Computed values

formula  space group  theory  remark  result  experimental value
MnB₄  Pnnm  r2SCAN  metallic, and in good metals electrons carry most of the heat  PBEsol Wiedemann-Franz electronic thermal conductivity κ_el at room temperature 20 W m⁻¹ K⁻¹; bulk modulus divided by modulus of rigidity 1.06; P-wave velocity V_P 11.8 km s⁻¹; transverse sound velocity 7.63 km s⁻¹; average sound speed v_avg 8.37 km s⁻¹; Θ_D 1290 K; κ_L,min 4.0 W m⁻¹ K⁻¹  MnB4 (monoclinic, P21/c): Debye temperature = 1095 K (calorimetric, thermal-relaxation calorimetry)
Nb4GaGeC2  P-6m2  r2SCAN  metallic, and in good metals electrons carry most of the heat  Wiedemann–Franz estimate of κ_e at room temperature 28 W m⁻¹ K⁻¹; bulk modulus divided by modulus of rigidity 1.97; P-wave velocity V_P 6.49 km s⁻¹; transverse sound velocity 3.57 km s⁻¹; average sound speed v_avg 3.98 km s⁻¹; Θ_D 487 K; κ_L,min 1.3 W m⁻¹ K⁻¹  -
YMgRh₂Ge₂  P-3m1  r2SCAN  metallic, and in good metals electrons carry most of the heat  Wiedemann–Franz estimate of κ_e at room temperature 38 W m⁻¹ K⁻¹; bulk modulus divided by modulus of rigidity 2.02; P-wave velocity V_P 5.12 km s⁻¹; transverse sound velocity 2.80 km s⁻¹; average sound speed v_avg 3.12 km s⁻¹; Θ_D 358 K; κ_L,min 0.89 W m⁻¹ K⁻¹  -
TiV₂Si₆  C222  r2SCAN  metallic, and in good metals electrons carry most of the heat  Wiedemann–Franz estimate of κ_e at room temperature 38 W m⁻¹ K⁻¹; bulk modulus divided by modulus of rigidity 1.15; P-wave velocity V_P 9.12 km s⁻¹; transverse sound velocity 5.78 km s⁻¹; average sound speed v_avg 6.36 km s⁻¹; Θ_D 806 K; κ_L,min 2.1 W m⁻¹ K⁻¹  -